Crystal	Symmetry	System	Functional	Remark	Result	experiment
monoclinic PdPt3Si4	No. 6	-	r2SCAN	-	hull distance 0.0 meV per atom; cohesive energy of the solid 5.63 eV/atom; DOS at the Fermi level 0.23 per eV per atom; γ_bare 4.40 mJ/(mol K²); D_calc 11.12 g/cc; formation energy E_f calculated with spin–orbit coupling (SOC) -0.634 eV/atom	-
tetragonal Mg4CrPd15	No. 123	-	r2SCAN	-	hull distance 6 meV per atom; cohesive energy of the solid 3.99 eV/atom; DOS at the Fermi level 0.94 per eV per atom; γ_bare 44.4 mJ/(mol K²); D_calc 9.59 g/cc	-
Ba4RhRe2O12	R3m	-	r2SCAN	-	hull distance 0.0 meV per atom; cohesive energy of the solid 5.68 eV/atom; DOS at the Fermi level 0.26 per eV per atom; γ_bare 11.4 mJ/(mol K²); D_calc 7.42 g/cc; formation energy E_f calculated with spin–orbit coupling (SOC) -2.373 eV/atom	-
tetragonal Ca5Pt3	No. 140	-	r2SCAN	-	hull distance 7 meV per atom; cohesive energy of the solid 4.30 eV/atom; DOS at the Fermi level 0.40 per eV per atom; γ_bare 7.52 mJ/(mol K²); D_calc 6.46 g/cc; formation energy E_f calculated with spin–orbit coupling (SOC) -0.827 eV/atom	-
orthorhombic Y3Pd4Si4	No. 71	-	r2SCAN	-	hull distance 19 meV per atom; cohesive energy of the solid 5.31 eV/atom; DOS at the Fermi level 0.54 per eV per atom; γ_bare 14.1 mJ/(mol K²); D_calc 6.54 g/cc	-
cubic Hf3Ga	No. 223	-	PET-OMAD-S (machine-learned potential)	-	lowest optical-branch frequency at the BZ center (negative for an imaginary mode) 63.34 cm-1; orientation-averaged linear thermal expansion coefficient αL(300 K) 9.973 ×10⁻⁶ K⁻¹; macroscopic Grüneisen parameter at room temperature 1.544; isobaric heat capacity at room temperature 98.72 J/(mol K); S_298.15 174.08 J/(mol K)	-
cubic Y3TiO	No. 221	-	PBEsol+DMFT	-	Sommerfeld coefficient γ 16.630 mJ/(mol K²)	-
MgGaSn2	Cmmm	-	r2SCAN	-	hull distance 172 meV per atom; cohesive energy of the solid 2.70 eV/atom; DOS at the Fermi level 0.41 per eV per atom; γ_bare 3.84 mJ/(mol K²); D_calc 5.95 g/cc; formation energy E_f calculated with spin–orbit coupling (SOC) 0.068 eV/atom	-
rhombohedral TiV2C2	No. 166	element: V	r2SCAN, harmonic	-	band-edge frequency ratio f_upper/f_lower of the first phononic bandgap calculated with r2SCAN (1 if no gap exists) 1.34; ZPVE (r²SCAN) 79.5 meV per atom; r2SCAN vibrational entropy at 298 K 70.0 J/(mol K); V phonon band center from r2SCAN 276 cm-1; vanadium mean force constant ⟨F⟩ calculated with r2SCAN 254 N/m; RMS displacement of V along one axis at 0 K (r2SCAN) 0.0364 angstrom	-
tetragonal CaNb2Pt2	No. 139	-	PBEsol+DMFT	-	Sommerfeld coefficient γ 11.820 mJ/(mol K²)	-
tetragonal Be2SnGeAs4	No. 82	-	r2SCAN	-	V(300 K) 21.21 Å³/atom; theoretical density at a temperature of 300 K 4.98 g/cc; static bulk modulus 72 GPa; volumetric elastic modulus at 0 K 70 GPa; volumetric elastic modulus at room temperature 70 GPa; Cp at room temperature 173.6 J/(mol K)	-
orthorhombic Ca7Tl3N2	No. 65	-	r2SCAN	-	hull distance 7 meV per atom; cohesive energy of the solid 3.29 eV/atom; DOS at the Fermi level 0.42 per eV per atom; γ_bare 11.9 mJ/(mol K²); D_calc 5.21 g/cc; formation energy E_f calculated with spin–orbit coupling (SOC) -0.792 eV/atom	-
Ba2ZnBi2	Ibam	-	r2SCAN+rVV10	-	heat capacity at constant volume (50 K) 79.5 J/(mol K); heat capacity at constant volume (100 K) 109.5 J/(mol K); heat capacity at constant volume (200 K) 120.5 J/(mol K); heat capacity at constant volume (298 K) 123.0 J/(mol K); heat capacity at constant volume (600 K) 124.0 J/(mol K); heat capacity at constant volume (1000 K) 124.5 J/(mol K)	-
orthorhombic V2Co3Ga	No. 65	-	r2SCAN	-	hull distance 66 meV per atom; cohesive energy of the solid 4.59 eV/atom; DOS at the Fermi level 0.33 per eV per atom; γ_bare 4.68 mJ/(mol K²); D_calc 8.04 g/cc	-
monoclinic AuGaSe2	No. 9	-	r2SCAN+rVV10	-	vib. entropy (50 K) 32.0 J/(mol K); vib. entropy (100 K) 70.8 J/(mol K); vib. entropy (200 K) 126.8 J/(mol K); vib. entropy (298 K) 163.6 J/(mol K); vib. entropy (600 K) 231.6 J/(mol K); vib. entropy (1000 K) 282.0 J/(mol K)	-
rhombohedral K3PbPu3Se8	No. 166	-	r2SCAN+rVV10	-	hull distance 36 meV per atom; cohesive energy of the solid 4.10 eV/atom; DOS at the Fermi level 0.59 per eV per atom; γ_bare 20.7 mJ/(mol K²); D_calc 6.01 g/cc; formation energy E_f calculated with spin–orbit coupling (SOC) -1.521 eV/atom	-
tetragonal Zr2IrIn	No. 123	-	r2SCAN	-	hull distance 85 meV per atom; cohesive energy of the solid 5.87 eV/atom; DOS at the Fermi level 0.56 per eV per atom; γ_bare 5.24 mJ/(mol K²); D_calc 10.23 g/cc; formation energy E_f calculated with spin–orbit coupling (SOC) -0.645 eV/atom	-
A-site-ordered perovskite SrCu3Sn4O12	-	-	r2SCAN	-	vib. entropy (50 K) 18 J/(mol K); vib. entropy (100 K) 84 J/(mol K); vib. entropy (200 K) 244 J/(mol K); vib. entropy (298 K) 384 J/(mol K); vib. entropy (600 K) 686 J/(mol K); vib. entropy (1000 K) 928 J/(mol K)	-
tetragonal CaMgFeGa2	No. 123	-	PBEsol+DMFT	not the ground state	Sommerfeld coefficient γ 6.835 mJ/(mol K²)	-
hexagonal chromium disilicide (CrSi2)	-	-	r2SCAN	-	V(300 K) 11.69 Å³/atom; theoretical density at a temperature of 300 K 5.12 g/cc; static bulk modulus 216 GPa; volumetric elastic modulus at 0 K 211 GPa; volumetric elastic modulus at room temperature 208 GPa; Cp at room temperature 61.2 J/(mol K)	volume = 12.02 Å³/atom (diffraction), density = 5 g/cm³ (300 K), bulk modulus = 172 GPa (single crystal), heat capacity = 63.73 J/(mol K) (300 K)
Mn3FeSi4	R3	-	r2SCAN+DMFT at 600 K with a fixed double counting	-	proportion of states on the magnetic ions at the poorer edge of the DMFT band gap, defined as 0 if the gap is absent or set by a broad band 0.00 %; electronic heat capacity coefficient by DMFT 31.12 mJ/(mol K²)	-
rhombohedral NiPdTe6	No. 148	-	r2SCAN+rVV10	-	hull distance 98 meV per atom; cohesive energy of the solid 3.17 eV/atom; DOS at the Fermi level 0.40 per eV per atom; γ_bare 7.52 mJ/(mol K²); D_calc 7.84 g/cc; formation energy E_f calculated with spin–orbit coupling (SOC) -0.126 eV/atom	-
a-Ti12.1Zr10.5Nb9.2O68.2	-	-	r2SCAN+rVV10	a learned potential made the glass	vibrational entropy at room temperature 2.18 k_B per atom; energy of zero-point motion 72.2 meV per atom	-
monoclinic Cu5Zn	No. 12	-	r2SCAN	-	hull distance 12 meV per atom; cohesive energy of the solid 3.53 eV/atom; DOS at the Fermi level 0.27 per eV per atom; γ_bare 3.78 mJ/(mol K²); D_calc 9.01 g/cc	-
CdCN2	R-3m	-	r2SCAN, quasi-harmonic to first order, at constant pressure, with the electrons' part, if any	-	Cp(300 K) from r2SCAN 70.0 J/(mol K)	-
Ca2Cr2N3	C2/m	-	r2SCAN	-	hull distance 102 meV per atom; cohesive energy of the solid 4.53 eV/atom; DOS at the Fermi level 0.13 per eV per atom; γ_bare 2.10 mJ/(mol K²); D_calc 4.05 g/cc	-
LaNi2As2	Fmmm	-	PBEsol+DMFT	-	Sommerfeld coefficient γ 6.355 mJ/(mol K²)	-
rhombohedral TlZnF6	No. 148	-	r2SCAN	-	hull distance 79 meV per atom; cohesive energy of the solid 3.01 eV/atom; DOS at the Fermi level 0.35 per eV per atom; γ_bare 6.56 mJ/(mol K²); D_calc 5.79 g/cc; formation energy E_f calculated with spin–orbit coupling (SOC) -1.887 eV/atom	-
Ti6TaRu5	Immm	-	r2SCAN	-	hull distance 73 meV per atom; cohesive energy of the solid 6.26 eV/atom; DOS at the Fermi level 0.67 per eV per atom; γ_bare 18.8 mJ/(mol K²); D_calc 9.08 g/cc; formation energy E_f calculated with spin–orbit coupling (SOC) -0.635 eV/atom	-
tetragonal Fe2Rh4GaAl	No. 123	-	r2SCAN	-	hull distance 0.0 meV per atom; cohesive energy of the solid 5.33 eV/atom; DOS at the Fermi level 0.91 per eV per atom; γ_bare 17.28 mJ/(mol K²); D_calc 9.62 g/cc	-
trigonal MgTa3Fe8	No. 156	-	r2SCAN	-	hull distance 41 meV per atom; cohesive energy of the solid 5.26 eV/atom; DOS at the Fermi level 0.70 per eV per atom; γ_bare 19.7 mJ/(mol K²); D_calc 10.45 g/cc; formation energy E_f calculated with spin–orbit coupling (SOC) -0.025 eV/atom	-
cubic V6FeGe	No. 200	-	r2SCAN	-	hull distance 23 meV per atom; cohesive energy of the solid 4.78 eV/atom; DOS at the Fermi level 1.00 per eV per atom; γ_bare 18.80 mJ/(mol K²); D_calc 6.98 g/cc	-